We ran vdW-DF3-opt2 on tetragonal TlF (thallium fluoride) (P4/nmm) (at 1 GPa) and found that its minimum optical phonon frequency ω_min at the Γ point (imaginary modes negative) is 39.30 cm⁻¹.

We ran rVV10 on trigonal S4SnTi (P3m1) (-3% (0001) biaxial strain) and found that its minimum optical phonon frequency ω_min at the Γ point (imaginary modes negative) is 22.80 cm⁻¹.

We ran MACE-MPA-0 (machine-learned potential) on monoclinic InLu2S3Sc6 (C2/m) and found that its minimum optical phonon frequency ω_min at the Γ point (imaginary modes negative) is 53.18 cm⁻¹.

We ran GGA-PBEsol on tetragonal GeLi2PbS4 (I-42m) (+2.4% uniaxial deformation along [001], cell otherwise fixed) and found that its minimum optical phonon frequency ω_min at the Γ point (imaginary modes negative) is 21.66 cm⁻¹, its ε∞ (isotropic average) is 7.775, its orientationally averaged refractive index in the long-wavelength limit is 2.788 and its signed birefringence (nε − nω) is 0.013.

We ran r²SCAN on trigonal Cu2F6Te (P-31m) and found that its minimum optical phonon frequency ω_min at the Γ point (imaginary modes negative) is -168.1 cm⁻¹.

When orthorhombic SrB2O4 (strontium metaborate) (Cccm) is calculated with B3LYP, the minimum optical phonon frequency ω_min at the Γ point (imaginary modes negative) is 52.46 cm⁻¹.

We ran GGA-PBEsol on AlBN2 (Pmn21) and found that its minimum optical phonon frequency ω_min at the Γ point (imaginary modes negative) is 280.1 cm⁻¹, its average κL at 300 K is 76.03 W/m·K and its average lattice thermal conductivity of the isotopically pure crystal at 300 K is 77.76 W/m·K.

When unstrained TiO2 (anatase, I41/amd) is measured, the refractive index is 2.55 (in air). When unstrained TiO2 (rutile, P42/mnm) is measured, the electronic permittivity is 7.33 (low temperature). When baddeleyite titanium dioxide (sheared by +3% between the [100] and [010] axes) is calculated with GGA-PBEsol, the minimum optical phonon frequency ω_min at the Γ point (imaginary modes negative) is 134.1 cm⁻¹, the ε∞ (isotropic average) is 7.633 and the orientationally averaged refractive index in the long-wavelength limit is 2.763.

When trigonal Hg2S5Se3Zn6 (P3m1) is calculated with GGA-PBEsol, the minimum optical phonon frequency ω_min at the Γ point (imaginary modes negative) is 14.62 cm⁻¹.

We ran PET-OMat-S (machine-learned potential) on Al3B4N7 (R3m) and found that its minimum optical phonon frequency ω_min at the Γ point (imaginary modes negative) is 118.7 cm⁻¹, its average κL at 300 K is 41.43 W/m·K, its κL perpendicular to c at 300 K is 40.74 W/m·K, its lattice contribution to the c-axis thermal conductivity at 300 K is 42.82 W/m·K and its average lattice thermal conductivity of the isotopically pure crystal at 300 K is 42.25 W/m·K.

We ran GGA-PBEsol on rhombohedral In2NZr2 (R-3m) and found that its minimum optical phonon frequency ω_min at the Γ point (imaginary modes negative) is 53.37 cm⁻¹, its phonon contribution to the basal-plane electrical resistivity at 300 K is 23.64 μΩ cm, its phonon-limited electrical resistivity ρc at 300 K is 49.34 μΩ cm, its e-ph coupling constant is 0.422 and its conduction-electron mean free path at 300 K is 6.559 nm.

When tetragonal Cu2HgPbS4 (I-42m) is calculated with r²SCAN, the minimum optical phonon frequency ω_min at the Γ point (imaginary modes negative) is 45.02 cm⁻¹.

We ran MACE-MPA-0+D3(BJ) (machine-learned potential) on tetragonal Al3As5In2 (I-4m2) (at 1 GPa) and found that its minimum optical phonon frequency ω_min at the Γ point (imaginary modes negative) is 48.52 cm⁻¹.

When Fe3CuNi2Ge2 (Fmmm) is calculated with GGA-PBEsol, the minimum optical phonon frequency ω_min at the Γ point (imaginary modes negative) is 86.85 cm⁻¹.

We ran r²SCAN on eta-AuSn4 (Ccce) (+1.5% axial strain in the [100] direction) and found that its minimum optical phonon frequency ω_min at the Γ point (imaginary modes negative) is 30.26 cm⁻¹.

When monoclinic Bi2FInO4 (C2/m) is calculated with r²SCAN, the minimum optical phonon frequency ω_min at the Γ point (imaginary modes negative) is 56.38 cm⁻¹, the ε∞ (isotropic average) is 5.365 and the orientationally averaged refractive index in the long-wavelength limit is 2.316.

In experiments on ZnSiAs2 (I-42d), the thermal conductivity is 0.14 W/(cm K), or 14 W/(m K) (300 K), the thermal conductivity is 14 W/(m K) (298 K) and the thermal conductivity is 14 W/(m K) (300 K). We ran r²SCAN on rhombohedral ZnSiAs2 (zinc silicon arsenide) (R3m) (remark: metallic, and in good metals electrons carry most of the heat; the lattice part leaves out scattering by electrons, so may be too high) and found that its minimum optical phonon frequency ω_min at the Γ point (imaginary modes negative) is 67.34 cm⁻¹, its average κL at 300 K is 18.23 W/m·K, its κL perpendicular to c at 300 K is 20.56 W/m·K, its lattice contribution to the c-axis thermal conductivity at 300 K is 13.58 W/m·K and its average lattice thermal conductivity of the isotopically pure crystal at 300 K is 18.64 W/m·K.

When rhombohedral BaBi2Se4 (R-3m) (using the BaBi2S4 cell parameters) is calculated with rVV10, the minimum optical phonon frequency ω_min at the Γ point (imaginary modes negative) is 38.28 cm⁻¹.

When tetragonal Fe2PtW (I-4m2) is calculated with SevenNet-l3i5 (machine-learned potential), the minimum optical phonon frequency ω_min at the Γ point (imaginary modes negative) is -134.8 cm⁻¹.

When monoclinic Br2CaH4O2 (C2/m) is calculated with r²SCAN, the minimum optical phonon frequency ω_min at the Γ point (imaginary modes negative) is 29.52 cm⁻¹.

We ran PET-OMAD-S (machine-learned potential) on tetragonal CaGaNSi (P4/nmm) and found that its minimum optical phonon frequency ω_min at the Γ point (imaginary modes negative) is 42.41 cm⁻¹.

We ran GGA-PBEsol on trigonal Hg4SeTe3 (P3m1) (using the Hg4STe3 cell parameters) and found that its minimum optical phonon frequency ω_min at the Γ point (imaginary modes negative) is 14.58 cm⁻¹.

When SrF2 (Fm-3m) is measured, the refractive index is 1.435 (powder, at 589 nm, grain immersion in white light). When SrF2 (fluorite, Fm-3m) is measured, the electronic permittivity is 2.08. We ran r²SCAN on hexagonal SrF2 (strontium fluoride) (P-62m) and found that its minimum optical phonon frequency ω_min at the Γ point (imaginary modes negative) is 64.05 cm⁻¹, its ε∞ (isotropic average) is 2.323, its orientationally averaged refractive index in the long-wavelength limit is 1.524 and its signed birefringence (nε − nω) is -0.011.

We ran HSE on tetragonal As2Pd2Sr (I4/mmm) and found that its minimum optical phonon frequency ω_min at the Γ point (imaginary modes negative) is 37.10 cm⁻¹.

When trigonal CdHg2SeTe2 (P3m1) is calculated with r²SCAN, the minimum optical phonon frequency ω_min at the Γ point (imaginary modes negative) is 19.56 cm⁻¹.

When cubic PtRhYZn (F-43m) is calculated with SevenNet-0 (machine-learned potential), the minimum optical phonon frequency ω_min at the Γ point (imaginary modes negative) is 72.15 cm⁻¹.

When tetragonal HgS5Zn4 (I-4) (-0.8% (001) biaxial strain) is calculated with r²SCAN, the minimum optical phonon frequency ω_min at the Γ point (imaginary modes negative) is 55.08 cm⁻¹, the ε∞ (isotropic average) is 5.964 and the orientationally averaged refractive index in the long-wavelength limit is 2.442.

When CsAgPbF6 (P312) is calculated with GGA-PBEsol, the minimum optical phonon frequency ω_min at the Γ point (imaginary modes negative) is 35.28 cm⁻¹.

We ran GGA-PBEsol on trigonal AgAu2CaZn2 (P-3m1) (-3% (0001) biaxial strain) and found that its minimum optical phonon frequency ω_min at the Γ point (imaginary modes negative) is 63.37 cm⁻¹.

We ran HSE12s on α-IrV (Cmmm) and found that its minimum optical phonon frequency ω_min at the Γ point (imaginary modes negative) is 133.6 cm⁻¹.

When hexagonal CuGeSr (P63/mmc) (-0.8% (11-20) biaxial strain) is calculated with r²SCAN, the minimum optical phonon frequency ω_min at the Γ point (imaginary modes negative) is 70.33 cm⁻¹.

We ran HSE12 on tetragonal CuLiSc2Se4 (I-42m) and found that its minimum optical phonon frequency ω_min at the Γ point (imaginary modes negative) is 61.11 cm⁻¹.